At the HSE06 level, CuI2Cl in Cm shows a calculated minimum vertical gap between the valence and conduction bands of 1.55 eV.
At the LDA level, Ga3PAsSb in P3m1 shows a density of electronic states g(E) within roughly 0.4 eV on either side of the Fermi level of 0.051 states/eV per atom.
According to LDA, a nanosheet of Bi2Te2S in R3m (layer number N = 1) has a cleavage energy of 0.38 J/m2.
At the PET-OMat-S (machine-learned potential) level, rock salt SrSe shows a lattice thermal conductivity at 300 K, averaged over x, y and z of 12.18 W m-1 K-1 and an average κL at 300 K (isotopically pure) of 12.89 W m-1 K-1.
According to r²SCAN, SrIr3Ge2 in P6/mmm has a density of 12.63 g/cc, an E_coh of 5.71 eV/atom and a total density of states (TDOS) at EF of 0.39 per eV per atom.
According to r²SCAN, SrCdSbH in P3m1 has a density of 5.56 g/cc, a decomposition energy (negative if stable) of 13 meV per atom and an E_coh of 2.60 eV/atom.
At the a calculation of effective masses (r²SCAN on HSE06's structure, without spin-orbit coupling) level, Na2CdZnP2 in Pmmn shows a minimum eigenvalue of the hole effective-mass tensor of 0.11 m₀, an effective hole mass mh* along the direction of largest mass of 4.91 m₀, a splitting between the top two valence bands at the VBM of 0.20 eV, a closest approach in energy of the next band to the lowest conduction band in the vicinity of the CBM of 0.35 eV, a minimum splitting between the top two valence bands near the VBM of 0.01 eV and a mean m* of the heavier charge carrier (r²SCAN) of 0.27 m₀.
According to r²SCAN+rVV10, CuAsSe in Pnma has a mean atomic volume of 21.1 Å^3/atom. In the lab, CuAsSe (Pbcn) shows a volume of 21.29 Å³/atom (diffraction).
At the LDA level, a nanosheet of ZrSeTe in P3m1 (2L) shows a cleavage energy of 0.30 J/m2.
At the HSE06 level, LuAcS3 in Pnma shows a calculated minimum vertical gap between the valence and conduction bands of 1.49 eV.
At the r²SCAN+rVV10 level, NaCdO(OH) in Cmcm (remark: or more) shows an effective hole mass mh* along the direction of largest mass of 50 m₀.
According to r²SCAN, ordered Hf0.5Ti0.5O2 in P2/c has an ε_inf of 5.39, a lowest zone-centre optical mode frequency of 96 cm^-1, a max. Gamma-point phonon frequency (incl. LO/TO splitting) of 817 cm^-1 and an average polar-mode frequency ⟨ω⟩ of 148 cm^-1.
According to r²SCAN, FeO in C2/c has a maximum altermagnetic splitting ΔE_max of 1.93 eV, an avg. altermagnetic splitting ΔE_avg of 0.731 eV and an energy gain of the most stable altermagnetic configuration over the lowest non-altermagnetic one of 45.0 meV per magnetic atom.
According to r²SCAN, RbBF4 in F-43m has a ΔHf of -3.22 eV/atom. When RbBF4 (Pnma) is measured, the formation enthalpy is -1880 kJ/mol (298.15 K, National Bureau of Standards critical evaluation of thermochemical measurements).
At the r²SCAN level, Na3ZnO(PO4) in P21/c shows a total magnetic moment per atom of 0.00 μ_B/atom.
According to PBEsol, ordered Sc0.5Ga0.5N in R-3m (biaxially strained by +1% in the (0001) plane) has a perpendicular strain ε⊥ along the (0001) normal of -0.479 %.